Computed values

crystal & symmetry & case & functional & remark & result & lab value \\
\hline
CoAl$_2$ & Fm$\bar{3}$m & - & PBEsol & - & lowest zone-center optical phonon frequency (negative if imaginary) 280.7 1/cm & - \\
Cu$_2$ZnSiSe$_2$S$_2$ & C2 & - & r2SCAN+rVV10 & - & static dielectric constant 9.6 & - \\
B1 MgS & - & - & r²SCAN & - & magnetization M 0.00 μB per atom & - \\
ordered Cd$_{0.5}$Zn$_{0.5}$S(110) slab & Pna2$_1$ & 10.3 Å film & vdW-DF2 & - & surface ionization energy 6.22 eV & - \\
Co2RhSe4 & P-1 & - & r²SCAN & - & N_3d(E$_F$) of Co in states/(eV·Co atom) 0.61; N_4d(E$_F$) of Rh in states/(eV·Rh atom) 0.21; N_4p(E$_F$) of Se in states/(eV·Se atom) 0.22 & - \\
amorphous Si85Ti15 oxide & - & - & r2SCAN+rVV10 & a learned potential made the glass & Cahill-Watson-Pohl minimum thermal conductivity at T = 300 K 0.97 W/(m K); κ$_{min}$ (Cahill-Pohl, high-T limit) 1.1 W/(m K); longitudinal sound velocity 5.51 km/s; transverse sound velocity 3.24 km/s & - \\
CsMgZn$_3$Sb$_3$ & Pmm2 & on the lattice of CsMgZn3As3 & r²SCAN & - & lowest zone-center optical phonon frequency (negative if imaginary) -36.74 1/cm & - \\
SrGeOSe$_2$ & P2$_1$2$_1$2$_1$ & - & r²SCAN & - & Ge quadrupolar coupling magnitude 28.7 MHz; highest Ge NQR frequency 4.50 MHz; zz component of the O electric-field-gradient tensor in its principal axis system 10.4 ×10²¹ V/m²; O quadrupolar asymmetry parameter η$_Q$ 0.68; O quadrupolar coupling magnitude 6.43 MHz; highest O NQR frequency 1.79 MHz & - \\
cubic PdS$_2$ & - & - & r²SCAN & - & cell volume per atom 17.4 Å³/atom & PdS2 (Pbca): volume 18.99 Å³/atom (diffraction) \\
MnPtSe$_2$S$_2$ & P2/m & 4 + 4 superlattice & PBEsol+DMFT & - & largest lasting magnetic moment of any d shell in the paramagnetic regime 3.381 Bohr magnetons; max. instantaneous d moment 3.592 Bohr magnetons & - \\
C$_{12}$H$_{22}$CdCl$_2$N$_4$S$_2$ & P$\bar{1}$ & - & r2SCAN+rVV10 & - & average Bader volume per N atom 14.1 Å^3; average Bader volume per H atom 6.1 Å^3; average Bader volume per Cd atom 15.9 Å^3; average Bader volume per C atom 8.3 Å^3; average Bader volume per S atom 30.0 Å^3; average Bader volume per Cl atom 33.0 Å^3 & - \\
C12H12Br2CdN2 & C2/c & - & r2SCAN+rVV10 & - & CBM effective mass 9.40 mₑ & - \\
CsCaAlF$_6$ & Imma & - & HSE06 & - & calculated direct gap E$_g$^dir 9.26 eV; calculated E$_{gap}$ with SO coupling 9.14 eV & - \\
C$_{14}$H$_{12}$N$_2$O$_4$SZn & P$\bar{1}$ & - & r2SCAN+rVV10 & - & energy separation between the two highest valence bands 0.09 eV & - \\
Au (100) (Fm$\bar{3}$m)/AgInSe$_2$ (110) (I$\bar{4}$2d) & - & - & r2SCAN+rVV10 with HSE06 band edges & this method failed a lab check: a barrier's change between two metals on one substrate & Schottky barrier height for electrons 0.0728 eV; Schottky barrier height for holes 0.810 eV & - \\
cubic K$_2$SiF$_6$ & - & conduction-band electrons & r2SCAN + spin-orbit coupling & - & maximum PF/τ at 300 K 3.2 ×10¹⁰ W/(m K² s); maximum PF/τ at 600 K 8.8 ×10¹⁰ W/(m K² s); maximum PF/τ at 900 K 16 ×10¹⁰ W/(m K² s) & - \\